First-principles data

AlSiO3 (#162), substitutional N impurity at the O site, Δμ at the growth limit of lowest defect ΔHf by r²SCAN with HSE06 band edges (remark: further charges may be stable) -> formation energy with Fermi level at valence band top (charge 0) 2.75 eV, formation energy with Fermi level at valence band top (charge -1) 5.01 eV
AgSbO2 (#28) by HSE06+D3(BJ) -> onset of strong absorption (10 per μm) 3.163 eV, reflectance at 589 nm 20.32 %, refractive index at 589 nm 2.642, extinction coefficient at 589 nm 0.000, refractive index at 193 nm 1.887, extinction coefficient at 193 nm 1.272
1T-TiSe2 (P-3m1), +3.6% uniaxial strain along [11-20] by HSE06+D3(BJ) -> calculated band gap 0.0 eV [experimental value: unstrained TiSe2 (P-3m1): band gap = 0.07 eV]
LiCu2Se2 (#164) by DFT (r2SCAN) -> field gradient Vzz (Li) 0.00 ×10²¹ V/m², field gradient Vzz (Cu) 0.55 ×10²¹ V/m², field gradient's asymmetry (Cu) 0.00, quadrupole coupling size (Cu) 2.94 MHz, highest NQR line (Cu) 1.47 MHz, field gradient Vzz (Se) -2.81 ×10²¹ V/m²
MgTiPd14 (#123) by DFT (r2SCAN) -> width of hyperbolic range 0.00 eV, mean interband ε2 from 800 to 2500 nm 55
RhSF (#156), native F interstitial, Δμ at the growth limit of lowest defect ΔHf by r²SCAN+rVV10 with HSE06 band edges -> formation energy with Fermi level at valence band top (charge +1) 0.26 eV, formation energy with Fermi level at valence band top (charge 0) 1.78 eV, formation energy with Fermi level at valence band top (charge -1) 2.59 eV
Sr2PtAs2 (C2/m) by r²SCAN+rVV10 -> elastic constant (C46) -1.6 GPa
CaAu2Si (#63) by DFT (r2SCAN) -> electrons per atom (filled shells, Au 5d) 9.7, band centre from the Fermi level (filled shells, Au 5d) -5.27 eV, electrons per atom (filled shells, Si 3p) 3.4, band centre from the Fermi level (filled shells, Si 3p) -3.78 eV
Ge2Si2C (#44), -3.6% biaxial strain parallel to (100) by DFT (r2SCAN) -> density of states within about 0.2 eV of the Fermi level 0.059 states/eV per atom, energy relative to the unstrained cell 32.94 meV/atom, mean in-plane stress, positive in tension -8.852 GPa
Nb2WVO8 (#65) by r²SCAN+D3(BJ) (remark: not the ground state) -> formation energy -2.6 eV per atom
CaZn3V4O12 (#2) by hybrid DFT (HSE06) -> calculated least direct gap 2.20 eV
orthorhombic SiP (#36) by vdW-DF2 -> formation energy -0.1 eV per atom [experimental value: formation enthalpy = -62 kJ/mol (298 K, relative to white phosphorus)]